Compound & Symmetry & Case & Functional & Remark & Result & observed \\
\hline
InAlSb$_2$ & P$\bar{4}$m2, no. 115 & carbon incorporated on the antimony sublattice & r²SCAN+rVV10 with HSE06 band edges & - & (0/1−) charge transition level above the VBM 0.03 eV; (0/1−) charge transition level below the CBM 1.23 eV & - \\
rubidium silicide (RbSi) & I4$_1$/acd, no. 142 & - & r²SCAN & - & energy spacing of the two uppermost valence bands 0.08 eV & - \\
IrAlSi6 & R-3 & - & r²SCAN & - & mass density 4.95 g/cm^3; cohesion energy 5.01 eV per atom & - \\
Y3Mg7Ru & P63/mmc & dilute Zr solute & r²SCAN & it replaces Y & ΔH$_{soln}$ (at solute saturation) 0.92 eV; solute-induced volume change -7.8 Å³ per solute atom & - \\
Ca$_4$TeSI$_2$ & P2/m, no. 10 & in the unit cell of Ba$_4$TeSI$_2$ & PET-OMat-S (machine-learned potential) & - & lowest zone-center optical phonon frequency (negative if imaginary) -63.98 cm⁻¹ & - \\
Zn$_2$SiTe$_4$ & I$\bar{4}$, no. 82 & - & HSEsol & - & ΔE$_f$ -0.36 eV per atom & - \\
non-crystalline InGaZnO$_{4}$ & - & $\mathrm{Nb_{Zn}}$ defect, mean of the individual site values & r²SCAN & the same calculation in HSE06 failed its lab check; a learned potential made the glass; only 1 of 6 sites gave a value & (3+/2+) charge transition level above the VBM 2.52 eV; (2+/1+) charge transition level above the VBM 1.14 eV & - \\
ZnCoTi(PO$_4$)$_3$ & R3c, no. 161 & - & r²SCAN+U & - & root-mean-square displacement of Zn along one axis at 298 K 0.114 Å; root-mean-square displacement of Co along one axis at 298 K 0.078 Å; root-mean-square displacement of Ti along one axis at 298 K 0.070 Å; root-mean-square displacement of P along one axis at 298 K 0.071 Å; root-mean-square displacement of O along one axis at 298 K 0.102 Å & - \\
Ga$_4$AlBP$_6$ & P3m1, no. 156 & - & GGA-PBEsol & without LO-TO splitting & highest phonon wavenumber at q = 0 (without LO–TO splitting) 717 cm⁻¹ & - \\
Ca$_9$Sn$_5$ & R$\bar{3}$, no. 148 & Mössbauer hyperfine parameters of 119Sn & r²SCAN & - & mean isomer shift δ with respect to CaSnO$_3$ or SnO$_2$ 1.85 mm/s & - \\
Y$_2$Ni$_2$Au & Cmmm, no. 65 & - & r²SCAN & - & bandwidth of hyperbolic dispersion 0.00 eV; absorptive part ε$_2$ of the interband dielectric function averaged from 800 to 2500 nm 29 & - \\
IrPt$_4$Pd$_3$ & C2/m, no. 12 & neutral palladium-on-iridium antisite, 32-atom cell, μ$_i$ = μ$_i$(pure element) & r²SCAN & - & formation enthalpy -0.42 eV & - \\
Pd$_2$Zn$_3$ & P$\bar{3}$m1, no. 164 & (0001) in-plane biaxial strain of +2% & GGA-PBEsol & - & electronic density of states near the Fermi level (within about 0.2 eV) 0.369 states/eV per atom; E$_{strain}$ 6.917 meV atom⁻¹; mean in-plane stress σ$_∥$ (positive = tensile) 3.969 GPa & - \\
Ag$_2$In$_2$Te$_3$Se & C2, no. 5 & - & HSE & - & theoretical band gap 0.94 eV & - \\
Sr2InSn4 & P21/m & - & r²SCAN & - & resistivity × MFP, worst axis 60.5 ×10⁻¹⁶ Ω m² & - \\
Na8Bi2Te & Immm & - & r²SCAN+SOC & - & valence-band spin-splitting energy 0.00 meV; valence-band linear Rashba/Dresselhaus spin-splitting coefficient 0.00 eV Å; spin splitting of the conduction band 0.00 meV; conduction-band spin-splitting constant α 0.00 eV Å & - \\
SrPdCuAl & R3m & - & r²SCAN & - & EFG V$_{zz}$ (Al) 4.10 ×10²¹ V/m²; Al quadrupolar asymmetry parameter η$_Q$ 0.00; Al quadrupolar coupling constant C$_Q$ (absolute value) 14.5 MHz; maximum aluminum nuclear quadrupole resonance (NQR) frequency 4.36 MHz & - \\
beta-Ca$_3$Al$_2$N$_4$ & - & lithium incorporated on the calcium sublattice, 4e (0, 0.1, 0.25) & r²SCAN with HSE06 band edges & - & (0/1−) charge transition level above the VBM 0.52 eV; (0/1−) charge transition level below the CBM 3.23 eV & - \\
Bi$_3$AsTe$_6$ & R3m, no. 160 & electron carriers & HSE06+SOC & - & Seebeck coefficient α for a doping density of 1e+18/cm³ at room temperature -55 μV K⁻¹; Seebeck coefficient α for a doping density of 1e+19/cm³ at room temperature -99 μV K⁻¹; Seebeck coefficient α for a doping density of 1e+20/cm³ at room temperature -56 μV K⁻¹ & - \\
Mn$_2$FeB$_2$ & Cmmm, no. 65 & - & PBEsol+DMFT & - & largest screened d-shell local moment in the paramagnetic phase 1.798 μB; maximum instantaneous local moment of a d shell 2.346 μB & - \\
alpha-cristobalite germanium dioxide & P4$_1$2$_1$2, no. 92 & - & r²SCAN & - & lowest zone-center optical phonon frequency (negative if imaginary) 71.57 cm⁻¹; phonon thermal conductivity perpendicular to the c-axis at room temperature 5.860 W/m-K & GeO2 (P42/mnm): thermal conductivity 52.9 W/(m K) (film, 1100 nm, along c, 300 K, time-domain thermoreflectance) \\
ZnCrTi(PO$_4$)$_3$ & R3c, no. 161 & - & r²SCAN+U & - & DOS effective mass m$_d$* of the conduction band 16 m0; effective DOS N$_c$ (T = 300 K) 1.7e+21 cm^-3; CB1–CB2 separation within the CBM spin channel 0.00 eV; absolute energy difference between the majority- and minority-spin conduction band edges 0.01 eV; effective mass of a hole (m*$_h$) 7.7 m0; m*$_{DOS}$,h 7.3 m0 & - \\
CdCl2-type NiI2 & R-3m & - & r²SCAN+U+rVV10 & - & ratio of bulk modulus to shear modulus 1.60; longitudinal sound velocity v$_L$ 2.76 km/s; speed of sound (transverse waves) 1.61 km/s; mean sound speed 1.79 km/s; θ$_D$ 171 K; κ$_{ph}$,min 0.35 W/m-K & - \\
LaV(PO$_4$)$_2$ & C2/m, no. 12 & - & r²SCAN+U & - & lanthanum 5d occupation number per atom 1.0; normalized first moment of the occupied La 5d projected density of states about the VBM -4.26 eV; lanthanum 4f occupation number per atom 0.2; normalized first moment of the occupied La 4f projected density of states about the VBM -3.10 eV; vanadium 3d occupation number per atom 3.0; normalized first moment of the occupied V 3d projected density of states about the VBM -2.32 eV & - \\
CaFe$_3$Si$_2$ & P6/mmm, no. 191 & - & r²SCAN & - & resistivity × MFP, worst axis 31.7 ×10⁻¹⁶ Ω m² & - \\
EuCo$_2$Al$_9$ & P6/mmm, no. 191 & interstitial aluminum diffusion, path: the easiest that leads in all three directions & r²SCAN on a learned potential's paths & - & migration energy for three-dimensional diffusion 1.06 eV & - \\
B20 rhodium germanide & - & - & r²SCAN & - & Rh 4d projected DOS at the Fermi level (states/eV per Rh atom) 0.21; Ge 4s projected DOS at the Fermi level (states/eV per Ge atom) 0.016; Ge 4p projected DOS at the Fermi level (states/eV per Ge atom) 0.067 & - \\
rhenium hexafluoride (ReF$_6$) & Pnma, no. 62 & - & r²SCAN+rVV10 & - & magnetization 0.12 T & - \\
Mg$_5$Ir$_6$Sn & Cmmm, no. 65 & - & r²SCAN & - & resistivity × MFP, worst axis 10.3 ×10⁻¹⁶ Ω m² & - \\
CaSnF6 & Fm-3m & interstitial F, in the growth that favours it most & r²SCAN with HSE06 band edges & - & formation energy (E$_F$ = E$_g$/2) 0.71 eV & - \\
KPrF4 & Pnma & at 300 K & r²SCAN & - & median speed of heat-carrying phonons along the highest-κ direction 2.0 km/s; median heat-carrier lifetime in the most thermally conductive direction 3.4 ps & - \\
LaCuGe3 & I4mm & - & HSE & - & lowest zone-center optical phonon frequency (negative if imaginary) 76.32 cm⁻¹ & - \\